compound & symmetry & system & method & remark & result & expt. \\
\hline
orthorhombic calcium tellurite & Pca21 & - & r2SCAN+rVV10 & - & exfoliation energy normalised by in-plane area 22.6 meV/Å^2; exfoliation energy per atom 59 meV per atom; monolayer ionization energy 5.97 eV & - \\
GeH & P-3m1 & - & HSE06 with spin-orbit coupling where it matters, averaged at 300 K & - & direction-averaged hole mass from HSE06 0.25 mₑ & - \\
trigonal As4Au2Ba3Zn2 & P-3m1 & Cd_Au, 1 in 6 & DFT (r2SCAN) & doubtful & net spin magnetization integrated over the cell 0.334 Bohr magnetons; maximum local spin moment 0.016 Bohr magnetons & - \\
triclinic RbCON4H & P-1 & (001) face, outermost layer O, subsurface C & DFT (r2SCAN) & - & surface relaxation Δz of the outer O atoms (relative to the slab center, outward positive) -0.30 Å & - \\
orthorhombic molybdenum pentoxide & Pmmn & - & r2SCAN+U+rVV10 shifted to the HSE06 gap & - & calculated absorption onset relative to the band gap 0.29 eV; direct absorption onset at α = 10 μm⁻¹ 2.53 eV; direct contribution to the absorption coefficient at 589 nm 6.8 per μm; η_max of an ideal 0.5 μm thick solar cell (direct transitions only) 21.1 % & - \\
trigonal rubidium indium molybdate & P-3m1 & - & DFT (r2SCAN) & - & elastic stiffness C11 84.3 GPa; elastic stiffness C12 39.0 GPa; elastic stiffness C13 14.4 GPa; elastic stiffness C33 31.6 GPa; elastic stiffness C44 14.2 GPa; elastic stiffness C14 3.7 GPa & - \\
tetragonal Au2VZr5 & P-4m2 & - & PBEsol+SOC & not the ground state & magnetization M 0.12 μB/atom & - \\
trigonal Cl6CsTlU & P-31c & - & r2SCAN+U & - & energy above the convex hull 42 meV per atom; theoretical density 3.98 g/cm³ & - \\
tetragonal InV2 & I4/mmm & - & DFT (r2SCAN) & - & minimum optical phonon frequency ω_min at the Γ point (imaginary modes negative) 164.8 cm^-1 & - \\
monoclinic Br4Y & C2/m & - & r2SCAN+rVV10 & - & energy above the convex hull 54 meV per atom; cohesion energy 3.71 eV/atom; theoretical density 3.39 g/cm³ & - \\
c-boron arsenide & - & - & DFT (r2SCAN) & without LO-TO splitting & highest-frequency Γ mode without LO–TO splitting 698 cm^-1 & highest zone-centre phonon 697.7 cm⁻¹ (zinc blende, single crystal, Raman spectroscopy) \\
orthorhombic C3H8ON2 & Fdd2 & - & r2SCAN+rVV10 and r2SCAN & - & Raman shift of the strongest line 3000 cm^-1; integrated intensity of the strongest Raman line as a percentage of the total 17; Raman efficiency (strongest line) 96 ×10⁻⁹ per cm per sr; total Raman scattering efficiency 570 ×10⁻⁹ per cm per sr; ⟨ε∞⟩ 2.35 & - \\